PBEsol+DMFT predicts that B4CrV (Pmma) has an electronic specific-heat coefficient γ of 25.026 mJ/(mol K²).
PBEsol+DMFT predicts that Al5IrNi3Pt (P4mm) has an electronic specific-heat coefficient γ of 9.05 mJ/(mol K²).
PBEsol+DMFT predicts that Cu2Ga2S5 (P-3m1) has an electronic specific-heat coefficient γ of 11.286 mJ/(mol K²).
PBEsol+DMFT predicts that Fe2Co2Al3Si (P4mm) (2 + 2 superlattice) has an electronic specific-heat coefficient γ of 16.496 mJ/(mol K²).
PBEsol+DMFT gives Fe3Ge4Mn (R3) an electronic specific-heat coefficient γ of 61.456 mJ/(mol K²).
PBEsol+DMFT predicts that a nickel sulfarsenide(010) slab (NiAsS) (Pca2_1) (11.2 Å thick film) has an electronic specific-heat coefficient γ of 6.129 mJ/(mol K²).
PBEsol+DMFT predicts that Ge4HfNi2Ti (P4mm) has an electronic specific-heat coefficient γ of 12.456 mJ/(mol K²).
PBEsol+DMFT predicts that Mo2In3Sb (Fmm2) has an electronic specific-heat coefficient γ of 6.366 mJ/(mol K²).
PBEsol+DMFT gives BaCaNiSbO6 (F-43m) an electronic specific-heat coefficient γ of 10.00 mJ/(mol K²).
PBEsol+DMFT gives W3Co2Al3 (P-62m) an electronic specific-heat coefficient γ of 8.616 mJ/(mol K²).
PBEsol+DMFT gives WNiRh (Amm2) (1 + 1 superlattice) an electronic specific-heat coefficient γ of 6.003 mJ/(mol K²).
PBEsol+DMFT gives Al2CoMo (P4/mmm) (remark: not the ground state) an electronic specific-heat coefficient γ of 12.176 mJ/(mol K²).
PBEsol+DMFT predicts that PdNi4Cu4 (I4/mmm) has an electronic specific-heat coefficient γ of 51.228 mJ/(mol K²).
PBEsol+DMFT gives HfN2Ti (Pmmn) an electronic specific-heat coefficient γ of 3.852 mJ/(mol K²).
PBEsol+DMFT gives Co3Cr (Pm-3m) an electronic specific-heat coefficient γ of 20.752 mJ/(mol K²).
PBEsol+DMFT predicts that MgNi5Sn (P4/mmm) (in the unit cell of MgPd5Sn) has an electronic specific-heat coefficient γ of 68.474 mJ/(mol K²).
PBEsol+DMFT predicts that CuNiP2Y (I-4m2) has an electronic specific-heat coefficient γ of 7.345 mJ/(mol K²).
PBEsol+DMFT gives Co2NiGa (F-43m) an electronic specific-heat coefficient γ of 27.164 mJ/(mol K²).
PBEsol+DMFT gives a PdPt5(110) slab (P4/mmm) (3.9 Å thick film) an electronic specific-heat coefficient γ of 25.758 mJ/(mol K²).
PBEsol+DMFT predicts that Se6Sn2V (C2/m) (uniaxial [010] strain of +3%) has an electronic specific-heat coefficient γ of 35.208 mJ/(mol K²).
PBEsol+DMFT gives MoCo2 (Immm) (+3% biaxial strain in the (001) plane, other dimensions held) an electronic specific-heat coefficient γ of 25.128 mJ/(mol K²).
PBEsol+DMFT gives Mn3RuTi4 (Pmmm) an electronic specific-heat coefficient γ of 22.936 mJ/(mol K²).
PBEsol+DMFT gives Al2Co3Cu (P3m1) (at 4.5 GPa) an electronic specific-heat coefficient γ of 40.722 mJ/(mol K²).
PBEsol+DMFT predicts that AuPtRuV (Pmmm) (ε_biax = +3% in the (100) plane) has an electronic specific-heat coefficient γ of 19.184 mJ/(mol K²).
PBEsol+DMFT predicts that PdSn2 (Fm-3m) has an electronic specific-heat coefficient γ of 2.778 mJ/(mol K²). As measured, PdSn2 (I41/acd) has a Sommerfeld coefficient of 5.13 mJ/(mol K²) (at low temperatures, from the heat capacity, on a single crystal).
PBEsol+DMFT predicts that Al3Fe12Ga (Imm2) has an electronic specific-heat coefficient γ of 294.4 mJ/(mol K²).
PBEsol+DMFT predicts that CCd3N2Ni9 (P-3m1) has an electronic specific-heat coefficient γ of 30.49 mJ/(mol K²).
PBEsol+DMFT gives Cr3Hf2Pt (R-3m) an electronic specific-heat coefficient γ of 21.492 mJ/(mol K²).
PBEsol+DMFT gives Ir8Co (I4/mmm) an electronic specific-heat coefficient γ of 23.463 mJ/(mol K²).
PBEsol+DMFT gives Ir2NiPt (I-4m2) an electronic specific-heat coefficient γ of 14.676 mJ/(mol K²).
PBEsol+DMFT gives CN2V3W (Imm2) (ε_biax = +2.4% in the (010) plane) an electronic specific-heat coefficient γ of 15.603 mJ/(mol K²).
PBEsol+DMFT predicts that FeGa3Nb2 (P6_3/mmc) has an electronic specific-heat coefficient γ of 22.086 mJ/(mol K²).